{"compound": "Ba2F5O8Si2Y3", "space_group": "Pba2", "measured": "volume = 14.42 Å³/atom (293 K, diffraction)", "method": "DFT-r2SCAN", "V/N [Å³/atom]": 14.3}
{"compound": "B1 zirconium monocarbide", "measured": "volume = 12.98 Å³/atom (298 K, diffraction)", "method": "PBEsol+SOC", "V/N [Å³/atom]": 12.7}
{"compound": "Ge4I2Te3", "space_group": "Cm", "method": "DFT-r2SCAN", "minimum directional electron effective mass [mₑ]": 0.25, "m*_e along the heaviest axis [mₑ]": 5.18, "conduction-band density of states effective mass [mₑ]": 1.12, "vertical energy gap from the conduction band edge to the next band up [eV]": 0.10, "minimum CB to CB+1 separation ΔE_min around the CBM [eV]": 0.04, "hole effective mass in the lightest direction [mₑ]": 0.14}
{"compound": "tin(IV) sulfide (SnS2)", "system": "2D form, bilayer, 180° twist, S on top of S", "method": "DFT (LDA)", "calculated minimum direct band gap [eV]": 1.527}
{"compound": "CeNBr3", "space_group": "F222", "method": "DFT-HSE06", "calculated band gap [eV]": 4.61}
{"compound": "Ge4KY", "space_group": "R-3m", "method": "DFT-r2SCAN", "V/N [Å³/atom]": 25.4}
{"compound": "O6RhSc3", "space_group": "R3", "method": "r2SCAN+rVV10", "mass density [g/cc]": 4.89, "energy relative to competing phases [meV per atom]": 54, "cohesive energy (E_coh) [eV per atom]": 6.67}
{"compound": "rutile-type nickel(II) fluoride", "measured": "density = 4.7 g/cm³ (298 K), cohesive energy = 4.26 eV per atom (heats of formation)", "method": "DFT-r2SCAN", "mass density [g/cc]": 4.84, "energy relative to competing phases [meV per atom]": -521, "cohesive energy (E_coh) [eV per atom]": 4.39}
{"compound": "Tl4SnTe3", "space_group": "R-3m", "measured": "Tl4SnTe3 (tetragonal, I4/mcm): density = 8.53 g/cm³ (directly measured)", "method": "r2SCAN+rVV10", "mass density [g/cc]": 7.98, "energy relative to competing phases [meV per atom]": 52, "cohesive energy (E_coh) [eV per atom]": 2.83, "Fermi-level density of states [per eV per atom]": 0.05}
{"compound": "alpha-calcium fluoride", "measured": "band gap = 12.0 eV", "method": "r2SCAN0", "calculated band gap [eV]": 10.60}
{"compound": "NiS4Ti2", "space_group": "C2/m", "system": "double counting: fixed, kelvin: 600", "method": "PBEsol+DMFT at 600 K with a fixed double counting", "smaller of the magnetic-ion shares of the valence and conduction band edge states in DMFT, taken as 0 when no gap exists or a wide band sets it [%]": 0.0}
{"compound": "C2WZr", "space_group": "P-6m2", "method": "PW91", "DOS within ~0.2 eV of E_F [states/eV per atom]": 0.171, "average electron speed at the Fermi level [10⁵ m/s]": 4.864}
{"compound": "F4Li2Mn", "space_group": "C2/m", "method": "r2SCAN+U", "magnetic moment per atom [Bohr magnetons per atom]": 0.00}
{"compound": "B2 RuZr", "space_group": "Pm-3m", "system": "(001) biaxial strain, ε = +3%", "method": "DFT-PBEsol", "mass density [g/cc]": 9.091, "mean nearest-neighbour (NN) spacing [Å]": 2.838, "distance from zirconium to the closest atom in its first coordination shell [Å]": 2.838, "longest Zr bond length in the first coordination shell [Å]": 2.838, "out-of-plane strain normal to (001) [%]": -1.917}
{"compound": "tetrapalladium sulfide (Pd4S)", "space_group": "P-42_1c", "measured": "density = 10.27 g/cm³ (single crystal, 298 K)", "method": "DFT-r2SCAN", "mass density [g/cc]": 10.20, "energy relative to competing phases [meV per atom]": -2, "cohesive energy (E_coh) [eV per atom]": 4.09, "Fermi-level density of states [per eV per atom]": 0.49}
{"compound": "CaInAlTe4", "space_group": "I-4", "method": "r2SCAN+rVV10", "mass density [g/cc]": 4.64, "energy relative to competing phases [meV per atom]": 74, "cohesive energy (E_coh) [eV per atom]": 3.47}